DFT results

According to DFT-PBEsol, AgLiBaGeSe4 [#82] (+3% strain along the [001] axis, no transverse cell relaxation) (remark: doubtful) has a static dielectric constant κ of 11.5.
According to r²SCAN+U, Cr2NaF6 [#4] has a max. atomic moment of 3.03 μB, a net magnetization of 0.00 T and an E(lowest non-FM order) − E(FM) of -3 meV per magnetic atom.
In the lab, unstrained AlSb (zincblende, F-43m) shows a smallest direct gap of 2.3 eV (295 K, critical point E0, electroreflectance). According to PBE+D3, cubic aluminum antimonide (ε_[110] = -3%, uniaxial) has a calculated direct band gap of 1.475 eV.
According to PET-OMAD-S (machine-learned potential), VZn3 [Pm-3m] (at 8 GPa) has a G_VRH of 80.42 GPa, an isotropic Young's modulus in the Voigt–Reuss–Hill (VRH) scheme of 208.4 GPa, an elastic stiffness coefficient c11 of 243.3 GPa, an elastic stiffness coefficient c12 of 133.8 GPa, an elastic stiffness coefficient c44 of 104.1 GPa and a Poisson's ratio (Voigt–Reuss–Hill average) of 0.296.
At the DFT-r2SCAN level, Rb2NbO6As [#11] shows a density of 4.20 g cm⁻³ and a cohesive energy Ec of 4.98 eV per atom.
In experiments on unstrained MgCNi3 (Pm-3m), the plasma energy is 2.11 eV (polycrystal, 300 K, Drude-Lorentz fit to infrared conductivity). According to DFT-PBEsol, antiperovskite MgCNi3 (under biaxial strain of +1% in the (001) plane) has a density of states N(E) averaged over approximately EF ± 0.2 eV of 0.871 states/eV per atom, an orientationally averaged unscreened plasma frequency of 3.317 eV, an ωp (basal plane) of 3.334 eV, an intraband plasma frequency ωp (E ∥ c) of 3.282 eV, a direction-averaged ρλ of 11.22 10⁻¹⁶ Ω m² and an in-plane ρλ product of 11.04 10⁻¹⁶ Ω m².
At the DFT-PBEsol level, rock-salt PaP shows a resistivity ρ at 300 K of 8.3 μΩ cm.
At the r²SCAN+rVV10 level, BeBrCl [#36] shows a density of 3.08 g cm⁻³, an energy above the convex hull of competing phases of 5 meV/atom and a cohesive energy Ec of 3.64 eV per atom.
Experiment gives Pt (fcc, Fm-3m) at ambient pressure a plasma energy of 5.15 eV (optical). At the DFT-PBE level, Pt (platinum) [#225] (external pressure of 10 GPa) shows a density of states N(E) averaged over approximately EF ± 0.2 eV of 1.680 states/eV per atom, a mean magnitude of the group velocity on the Fermi surface of 4.569 10⁵ m/s, an orientationally averaged unscreened plasma frequency of 9.185 eV and a direction-averaged ρλ of 3.389 10⁻¹⁶ Ω m².
According to HSE06@PBE, a neutral tellurium-site vacancy (site 1 of 6) in a sheet of Bi3SbTe6 (supercell of 20 atoms) has an ionization potential of 4.87 eV.
At the r²SCAN, with polar phonons by Feynman's polaron level, TlAlO2 [R32] shows a mp* (large electron polaron) of 1.055 mₑ and a Fröhlich polaron mass for holes of 4.051 mₑ.
At the PW91+SOC level, ScInN2 [#115] (at the lattice parameters of InGaN2) shows an electron band mass of 0.30 mₑ.